Sc4PtAg3 (space group P4/mmm)
functional: DFT (r2SCAN)
C11: 138 GPa
C12: 84.2 GPa
C13: 83.5 GPa
C33: 127 GPa
C44: 48.0 GPa
C66: 44.3 GPa

GaTiTaO6 (space group P42nm)
functional: hybrid DFT (HSE06)
volume per atom: 10.6 Å³ per atom

orthorhombic KCuThSe2S (space group No. 63)
functional: r²SCAN+rVV10
E above hull: 0.0 meV per atom
atomisation energy per atom: 4.90 eV per atom
density ρ: 5.62 g cm⁻³
formation energy per atom including spin-orbit coupling: -1.582 eV per atom

tetragonal CuIn2PS2 (space group No. 119), oxygen incorporated on the phosphorus sublattice (O_P)
functional: r²SCAN with HSE06 band edges
remark: further charges may be stable
unpaired-spin count for q = 0: 1
unpaired-spin count for q = -1: 0.00

monoclinic KTl2In3Cl6 (space group No. 12)
functional: r²SCAN+rVV10
E above hull: 85 meV per atom
atomisation energy per atom: 3.02 eV per atom
density ρ: 4.41 g cm⁻³
formation energy per atom including spin-orbit coupling: -1.196 eV per atom

MnPd4Au2 (space group P1)
functional: DFT (r2SCAN)
Bader volume averaged over Mn sites: 10.9 Å3
Bader volume averaged over Pd sites: 15.7 Å3
Bader volume averaged over Au sites: 17.8 Å3

rhombohedral AuCrTe2 (space group No. 166)
functional: r²SCAN+rVV10
Neel temperature: 104 K
T_ord (mean field): 218 K
Weiss constant θ: 194 K
magnon bandwidth: 62 meV
spin-wave velocity along the fastest direction: 2.4 km s⁻¹
spin-wave velocity along the slowest direction: 1.7 km s⁻¹

cubic ordered CdTe0.75Se0.25 (space group No. 215), tellurium antisite on the cadmium site (Te_Cd)
functional: r²SCAN+rVV10 with HSE06 band edges
0–0 transition energy for electron capture starting from charge state +1: 1.05 eV
relaxation energy E_rel (electron capture, initial charge +1): 0.53 eV
average phonon energy for electron capture in charge state +1: 12 meV
lower-bound Huang-Rhys factor for capture of an electron by the defect with charge +1: 42.8
classical energy barrier to non-radiative electron capture by the defect in charge state +1: 0.13 eV
vertical emission energy for radiative electron capture by the +1 state: 0.52 eV

Rb2CmF6 (space group P-62m)
functional: DFT (r2SCAN)
magnetic moment per Cm site: 5.62 μB

orthorhombic Sn2Ge5C (space group No. 35), +1.6% biaxial strain in the (100) plane, other dimensions held
functional: GFN1-xTB (tight binding)
E_strain: 6.565 meV per atom
mean biaxial stress (tension positive): 2.768 GPa

cubic K2BiNpO6 (space group No. 225)
functional: r²SCAN shifted to the HSE06 gap + spin-orbit coupling
long-wavelength index of refraction: 2.35
high-frequency dielectric constant ε∞: 5.53
optical constant n at 589 nm: 2.57
direct-transition absorption onset at α = 1 × 10⁴ cm⁻¹: 2.70 eV
calculated absorption onset relative to the band gap: 0.75 eV
direct-transition absorption onset at α = 10 × 10⁴ cm⁻¹: 2.89 eV

KGdPdO3 (space group C2/m), at 300 K
functional: DFT (r2SCAN)
median heat-carrier speed in the least thermally conductive direction: 1.6 km s⁻¹
median lifetime of heat-carrying phonons along the direction of lowest thermal conductivity: 13 ps

rhombohedral CdCN2 (space group No. 166)
functional: DFT (r2SCAN)
lattice parameter along the a axis: 3.547 Å
unit-cell parameter c: 14.55 Å
density ρ: 4.790 g cm⁻³
mean nearest-neighbour distance: 1.514 Å
experimental value: a = 3.532, c = 14.555 Å (diffraction)

tetragonal CaPb2SnTe4 (space group No. 123), -1.2% biaxial strain in the (001) plane
functional: DFT (r2SCAN)
remark: without LO-TO splitting
highest optical phonon frequency at Γ: 161 cm⁻¹

orthorhombic Li2GeSe2Te (space group No. 44), +1.5% biaxial strain in the (001) plane
functional: DFT (r2SCAN)
wavenumber of the lowest-lying optical phonon at the Brillouin zone centre (negative if imaginary): 60.66 cm⁻¹
average high-frequency dielectric constant: 5.856
long-wavelength refractive index n∞ averaged over polarisation directions: 2.420

cubic Pt4Al7Sn (space group No. 215)
functional: DFT (r2SCAN)
formation enthalpy: -0.90 eV per atom